BaCo$_2$O$_5$Y in P4/mmm
functional: r2SCAN+U+rVV10
magnetic moment per atom: 0.0 μB per atom

rhombohedral Sb in R-3m
functional: RPBE
volume per atom: 33 Å^3/atom
experiment: volume = 29.99 Å³/atom (78 K, diffraction)